| crystal | symmetry | system | functional | result | lab value |
|---|---|---|---|---|---|
| hcp Re | P63/mmc | at 4 GPa | PET-OMAD-S (machine-learned potential) | lowest optical-branch frequency at the BZ center (negative for an imaginary mode) 116.5 1/cm; directionally averaged linear coefficient of thermal expansion (CTE) at room temperature 8.178 ×10⁻⁶ K⁻¹; linear thermal expansivity normal to the c-axis at room temperature 5.919 ×10⁻⁶ K⁻¹; linear thermal expansion coefficient parallel to the c axis at room temperature 12.70 ×10⁻⁶ K⁻¹; Grüneisen constant γ at room temperature 3.032; isobaric heat capacity at room temperature 24.58 J/(mol K) | Re (P63/mmc) at ambient pressure: linear thermal expansion coefficient 6.2 10⁻⁶/K (polycrystal, 298 K, CRC Handbook value), linear thermal expansion coefficient 7 10⁻⁶/K (in the basal plane, 293 to 1200 K), linear thermal expansion coefficient 6.25 10⁻⁶/K (along c, 293 to 1200 K), Grüneisen parameter 2.44; Re (hcp, P63/mmc) at ambient pressure: heat capacity 6.14 cal/(mol K) |
| CdLi2Cl4 | No. 7 | - | a learned potential, harmonic, on a structure that the potential relaxed and DFT didn't | MLIP ratio of the top to the bottom of the first phonon gap (1 if gapless) 1.05; vibrational zero-point energy calculated with a machine learning force field 34.5 meV per atom; MLIP vibrational entropy S_vib at 298 K 232.4 J/(mol K) | - |
| BeLuF5 | No. 62 | - | a learned potential, harmonic, at constant volume, on a structure that the potential relaxed and DFT didn't | harmonic vibrational heat capacity at T = 298 K using a machine-learning force field (MLFF) 134.4 J/(mol K) | - |
| AlB2P3 | No. 44 | - | DFT (PBE) | directionally averaged linear coefficient of thermal expansion (CTE) at room temperature 3.552 ×10⁻⁶ K⁻¹; Grüneisen constant γ at room temperature 0.658; isobaric heat capacity at room temperature 105.12 J/(mol K); absolute entropy at 298.15 K 85.26 J/(mol K) | - |